| Formula | Space group | Method | Incompressibility [GPa] | expt. |
|---|---|---|---|---|
| RbLi2BiCl6 | R-3 | r²SCAN | 16 | - |
| Sc4CoRh2 | R-3m | r²SCAN | 102 | - |
| huntite-type YGa3(BO3)4 | R32 | r²SCAN | 196 | - |
| CsPt4Ge3 | Cmcm | r²SCAN | 35 | - |
| Nb5RuGe2 | P-4m2 | MACE-MPA-0 (machine-learned potential) | 198 | - |
| HfCoAs | Pnma | r²SCAN | 194 | - |
| MgRuSn4 | I4/mcm | r²SCAN+rVV10 | 89 | - |
| CaLa2SnN | P4/mmm | r²SCAN+rVV10 | 73 | - |
| rock-salt EuSe | Fm-3m | revPBE | 39 | bulk modulus 48 GPa (cubic) |
| Ba4Sr5Ir | I4/mmm | r²SCAN | 11 | - |
| FeSn2V3(PO4)6 | P1 | r²SCAN+U | 48 | - |
| Cd4TeSe3 | R3m | r²SCAN+rVV10 | 50 | - |
| Nb3Cl7 | Cmce | r²SCAN | 21 | - |
| Hf2NiGa3 | R-3m | r²SCAN | 145 | - |
| TiW2TaCo8 | P3m1 | EAM (force field) | 198 | - |
| β-Ta3Ge | - | r²SCAN | 213 | - |
| LaPd12B6 | Cmc21 | r²SCAN | 160 | - |
| RbBa2PCl2 | P63/mmc | r²SCAN+rVV10 | 27 | - |
| niobium arsenide (NbAs) | P63/mmc | r²SCAN | 166 | NbAs (tetragonal, I41md): bulk modulus 179.6 GPa (powder, 300 K, high-pressure XRD) |
| demicheleite-(Br) (bismuth sulfide bromide) | - | r²SCAN+rVV10 | 26 | - |
| Na2MnF6 | P-31m | PET-OMat-S (machine-learned potential) | 44 | - |
| Sc2RuAg2 | I4/mmm | r²SCAN | 114 | - |
| rock-salt europium(II) telluride | - | revPBE | 30 | bulk modulus 40 GPa (high-pressure compression) |
| Ca3Ni2Pt7 | R-3m | r²SCAN | 153 | - |